Calculations on Hf2O3 (P-4m2, tetragonal) (NSP calculation) with DFT-r2SCAN yield a ΔH_f of -3.32 eV per atom.
With DFT-PBEsol, we obtain for A-type Pr2O3 (P-3m1) a ΔH_f of -3.31 eV per atom. Experiment gives it a formation enthalpy of -1810 kJ/mol (powder, 298 K, solution calorimetry).
Calculations on Rb2Mg3Cl8 (C2/m, monoclinic) with r²SCAN+rVV10 yield a ΔH_f of -2.25 eV per atom.
With DFT-HSE06, we obtain for Sn5Se6 (C2/m, monoclinic) (remark: doubtful: it includes the strain energy of another functional's geometry) a ΔH_f of -0.37 eV per atom.
With DFT-r2SCAN, we obtain for K3SiTe3 (C2/m, monoclinic) a ΔH_f of -0.99 eV per atom.
Calculations on YScMg (I4mm, tetragonal) with DFT-r2SCAN yield a ΔH_f of -0.03 eV per atom.
With DFT-r2SCAN, we obtain for Sr2Y2Se5 (C2/m) (no spin) a ΔH_f of -2.24 eV per atom.
Calculations on Ba2Co2P2N (C2/m, monoclinic) with DFT-r2SCAN yield a ΔH_f of -0.79 eV per atom.
Calculations on Sr2HfZrO6 (Cm) with DFT-PBEsol yield a ΔH_f of -3.30 eV per atom.
With DFT-r2SCAN, we obtain for β-K2SO4-type Tl2SeO4 a ΔH_f of -0.91 eV per atom. In the lab, it shows a formation enthalpy of -151 kcal/mol (298 K).
With BEEF-vdW, we obtain for Ca2PdIn8 (P4/mmm, tetragonal) a ΔH_f of -0.33 eV per atom.
With DFT-PBEsol, we obtain for Nb6CN5 (Amm2) a ΔH_f of -1.17 eV per atom.
With DFT-r2SCAN, we obtain for Rh2Al5 (P63/mmc, hexagonal) a ΔH_f of -0.80 eV per atom.
Calculations on Hf2PtS2Se4 (Cm, monoclinic) with MACE-MPA-0+D3(BJ) (machine-learned potential) yield a ΔH_f of -1.05 eV per atom.
Calculations on YVIr2Sb2 (Pmn21) with mBEEF (remark: doubtful: it includes the strain energy of another functional's geometry) yield a ΔH_f of -0.79 eV per atom.
With DFT-r2SCAN, we obtain for YPtSn (P-62m, hexagonal) a ΔH_f of -1.18 eV per atom.